r2SCAN meta-GGA run on KBr (Pm-3m), (221) surface finished: γ_surf = 0.21 J m-2
PET-OMat-S (machine-learned potential) run on strontium iridium boride (SrIr3B2) (P6/mmm), on the lattice of BaIr3B2 finished: softest optical mode frequency at q = 0 (negative if unstable) = 75.06 cm⁻¹
r2SCAN meta-GGA run on niobium oxide (NbO2) (P-1) finished: minimum niobium–oxygen bond distance d_min = 1.95 Å
r2SCAN meta-GGA run on RbHSeO4 (P1) (remark: signs depend on the cell's orientation) finished: e31 = -0.01 C/m2, e32 = 0.00 C/m2, e33 = 0.01 C/m2, e34 = 0.00 C/m2, e35 = 0.01 C/m2, e36 = -0.01 C/m2
r2SCAN meta-GGA run on AlIn3P2As2 (R3m) finished: softest optical mode frequency at q = 0 (negative if unstable) = 42.48 cm⁻¹
r2SCAN meta-GGA run on La-Pd-Cu-Ga compound La2PdCu4Ga3 (P-4m2) finished: minimum copper–gallium bond distance d_min = 2.44 Å, minimum palladium–copper bond distance d_min = 2.53 Å, minimum lanthanum–copper bond distance d_min = 3.23 Å
HSE06 hybrid DFT run on CoTa2O6 (P42/mnm) finished: computed smallest valence-to-conduction band separation at the same k-point = 3.97 eV, bandgap calculated with spin–orbit coupling (SOC) = 3.93 eV [expt.: optical gap = 3.22 eV (taking the gap as direct, at an unstated temperature, by diffuse reflectance, on a powder), band gap = 3.22 eV (trirutile, powder, UV-Vis diffuse reflectance)]
N12 run on Sc3Se2O2 (C2/m) finished: cell volume per atom = 16.0 Å³/atom
r2SCAN meta-GGA run on SrMg8Ir4 (I4/mmm) finished: stiffness matrix element C11 = 155 GPa, stiffness matrix element C12 = 33.3 GPa, stiffness matrix element C13 = 81.7 GPa, stiffness matrix element C44 = 25.2 GPa, stiffness matrix element C66 = 26.4 GPa
r²SCAN+rVV10 run on C13H12O4 (P21) finished: stiffness matrix element C44 = 4.8 GPa, stiffness matrix element C55 = 3.9 GPa, stiffness matrix element C66 = 7.6 GPa, stiffness matrix element C15 = -1.6 GPa, stiffness matrix element C25 = -1.2 GPa, stiffness matrix element C35 = 0.4 GPa
r²SCAN+rVV10 run on RbSrSbS4 (P21/m) finished: occupied S 3p band center relative to the valence band maximum = -1.52 eV
r²SCAN+rVV10 and r²SCAN run on rubidium terbium cadmium telluride (RbTbCdTe3) (Cmcm) finished: frequency of the most intense IR-active phonon = 97 cm⁻¹, integrated IR intensity (strongest peak) = 268 km/mol, total IR intensity = 754 km/mol, highest infrared-active longitudinal optical mode frequency = 173 cm⁻¹